| compound | space group | case | method | remark | result | experiment |
|---|---|---|---|---|---|---|
| ZnNiMn3O8 | Cm | - | PBE | - | calculated band gap E_g 0.51 eV | - |
| Na2CN2 | C2/m, #12 | - | HSE06 | - | calculated band gap E_g 4.26 eV | - |
| Cs2(N3)Cl | I4/mmm, #139 | - | HSE06 | - | calculated min. direct gap 5.37 eV | - |
| CdBe(SCN)4 | P2_1, #4 | - | r2SCAN | - | ΔH_f -0.04 eV per atom | - |
| Rb2LiScF6 | Fm-3m, #225 | - | HSE06 | - | calculated min. direct gap 9.39 eV | - |
| PbThF6 | Pmma, #51 | - | r²SCAN+rVV10 | - | calculated density 8.41 g cm⁻³; E_compound − E_competing phases -30 meV per atom; crystal binding energy relative to isolated atoms 5.64 eV per atom | - |
| La2MgCoO6 | C2 | - | r²SCAN+U | - | maximum local magnetic moment 2.95 μ_B; volume magnetization μ_0M 0.00 T; E(lowest non-FM order) − E(FM) -12 meV per magnetic atom | - |
| SnSb2 | P-3m1, #164 | wavelength: 300, thickness: 10 | PBEsol | - | minimum principal-axis plasma energy ħω_p,min 9.95 eV; width of the transparency window above the lowest plasmon 0.00 eV; optical reflectivity at a wavelength of 300 nm 82 %; negative of the ratio of the real to the imaginary part of the permittivity at 300 nm 3.88; CIE 1976 lightness (L*) 97; a* 0.00 | - |
| Ga5Al(BO3)6 | P-3 | - | r2SCAN | - | atomic volume 8.5 Å^3/atom | - |
| rhombohedral BiI3 | R-3 | - | r²SCAN+D4, averaged at 300 K | - | average hole effective mass 2.31 m₀ | - |
| Ge2Si | P3m1, #156 | As_Si defect (site 3 of 4), substituted fraction x = 1/12 | PET-OMAD-S (machine-learned potential) | - | substitutional energy 0.47 eV | - |
| Ge | - | - | PBEsol | - | Poisson's ratio (Voigt–Reuss–Hill average) 0.213; speed of sound (longitudinal, polycrystalline) 5.008 km/s; v_t (polycrystal) 3.026 km/s; Debye temperature derived from elastic moduli 351.2 K | Poisson's ratio = 0.28, longitudinal speed of sound = 5400 m/s, or 5.4 km/s (low frequency), transverse speed of sound = 3.1 km/s (293 K), Debye temperature = 374 K (pure) |
| BaHgSbP | P4/nmm | - | r²SCAN+rVV10, for the best-conducting or the mean polarisation | - | lowest plasmon energy (best-conducting or mean polarization) 12.12 eV | - |
| CaCoF4 | C2/c | - | r²SCAN+U | - | ΔH_f -3.27 eV per atom | - |
| vacancy-ordered double perovskite Cs2ZrBr6 | Fm-3m | - | HSE06 | - | calculated band gap E_g 3.86 eV | Cs2ZrBr6 (Fm-3m): optical gap = 3.76 eV (nanostructure, UV-visible absorption onset) |
| rock-salt SrO | - | - | PBE+D3 | - | ΔH_f -2.80 eV per atom | formation enthalpy = -3.068 eV/atom (NaCl type, 298 K) |
| Mn2FeGe | I4/mmm, #139 | - | r2SCAN | - | net magnetization 0.00 Bohr magnetons per atom | - |
| ZrTiPt2Si4 | Pm, #6 | - | rSCAN | doubtful: it includes the strain energy of another functional's geometry | ΔH_f -0.54 eV per atom | - |
| Tl2BrF | R-3m, #166 | - | r²SCAN+rVV10 | - | atomic volume 27.1 Å^3/atom | - |
| ZnGeN2 | Pmc21 | - | HSE06 | - | calculated min. direct gap 2.73 eV | ZnGeN2 (Pna21): band gap = 3.4 eV (photoluminescence) |
| Na4Sb(PO4)3 | R32, #155 | - | r²SCAN+rVV10 | - | frequency of the lowest Γ-point optical mode -45 1/cm; ω_max(Γ) with LO–TO splitting 1250 1/cm | - |
| Ba3SrN2Br2 | Pm, #6 | - | LDA | doubtful | directional harmonic mean hole mass ⟨1/m_h*⟩⁻¹ 1.541 m₀ | - |
| Cs2GeI4 | Cmcm | - | PBE | - | electron band mass 0.20 m₀ | - |
| ordered Sn0.5Si0.5O2 | P2_1, #4 | - | MACE-MPA-0 (machine-learned potential) | - | ΔH_f -2.21 eV per atom | - |
| TlSrLaCuO5 | Aem2 | - | r2SCAN | - | maximum local magnetic moment 0.49 μ_B; volume magnetization μ_0M 0.00 T; E(lowest non-FM order) − E(FM) -72 meV per magnetic atom | - |
| empressite (AgTe) | - | -2.4% (001) biaxial strain | PBE | - | directional harmonic mean hole mass ⟨1/m_h*⟩⁻¹ 0.516 m₀; strain energy E_s 5.685 meV per atom; avg. in-plane stress (+ = tension) -1.388 GPa | - |
| Nb2O5 | C2, #5 | - | r2SCAN | - | calculated density 4.58 g cm⁻³; E_compound − E_competing phases 5 meV per atom; crystal binding energy relative to isolated atoms 6.75 eV per atom | Nb2O5 (phase not stated): density = 4.46 g/cm³, cohesive energy = 6.79 eV per atom |
| Rb4IF3 | Pm-3m, #221 | - | PBEsol | - | average high-frequency dielectric constant 2.247; directionally averaged long-wavelength refractive index 1.499; birefringence (n_e − n_o) 0.000 | - |
| CsY(SO3)2 | Pa-3, #205 | - | r2SCAN | - | calculated density 3.92 g cm⁻³; E_compound − E_competing phases 104 meV per atom; crystal binding energy relative to isolated atoms 4.95 eV per atom | - |
| cubic SrF2 | Fm-3m | - | PBEsol | - | lowest zone-center optical phonon frequency (negative if imaginary) 215.2 1/cm; average lattice thermal conductivity at 300 K 7.925 W/m-K; average κ_L at 300 K (isotopically pure) 7.935 W/m-K | thermal conductivity = 8.07 W/(m K) (single crystal, 300 K) |
| SnGeSeTe | Pm, #6 | free-standing 2D crystal, number of layers: 2 | rev-vdW-DF2 | doubtful | cleaving energy 0.52 J/m² | - |
| ordered KBr0.5Cl2.5 | P2_1/m, #11 | - | r²SCAN+rVV10 | - | calculated min. direct gap 2.79 eV | - |